Reported measurements

As measured, AsI3 (rhombohedral, R-3, hexagonal axes, Z = 6) is found to have a cell volume of 980.3 Å³.
MoN (hexagonal, P63mc, Z = 8, superstructure cell with doubled axes) was studied experimentally, and its cell volume equals 159.2 Å³.
As measured, H4NF (P63mc, Z = 2, diffraction) is found to have a cell volume of 122 Å³.
As measured, Mn3Nb2ZnO9 (P3c1, 30 atoms per cell, diffraction) is found to have a cell volume of 347.7 Å³.
LiMg4V3O12 (I-42d, Z = 4, diffraction) was studied experimentally, and its cell volume equals 893.8 Å³.
As measured, LaOF (γ (tetragonal), P4/nmm, Z = 2, 723 K, powder X-ray diffraction) is found to have a cell volume of 99.59 Å³.
PuGe2 (I41/amd, 12 atoms per cell, diffraction) was studied experimentally, and its cell volume equals 232.4 Å³.
As measured, BaF2 (CaF2 type, Fm-3m, 12 atoms per cell, powder, 300 K, X-ray diffraction) is found to have a cell volume of 237.6 Å³.
Ti6O (P-31m, Z = 1, diffraction) was studied experimentally, and its cell volume equals 108 Å³.
As measured, Sr3Fe2O7 (n = 2 Ruddlesden-Popper, I4/mmm, Z = 2, ceramic, 298 K, oxygen-deficient (7-delta), in air, X-ray powder diffraction) is found to have a cell volume of 301.6 Å³.
AgCl (fcc, Fm-3m, 8 atoms per cell) was studied experimentally, and its cell volume equals 170 Å³.
As measured, HfN (Fm-3m, Z = 4) is found to have a cell volume of 92.65 Å³.
Pu2Co (Fe2P type, P-62m, Z = 3, Co-rich limit) was studied experimentally, and its cell volume equals 190.4 Å³.
As measured, VS (NiAs type, P63/mmc, Z = 2) is found to have a cell volume of 55.89 Å³.
ZrN (cubic, Fm-3m, Z = 4) was studied experimentally, and its cell volume equals 95.69 Å³.
LaNi5 (P6/mmm, Z = 1, powder, Debye-Scherrer X-ray diffraction) was studied experimentally, and its cell volume equals 86.77 Å³.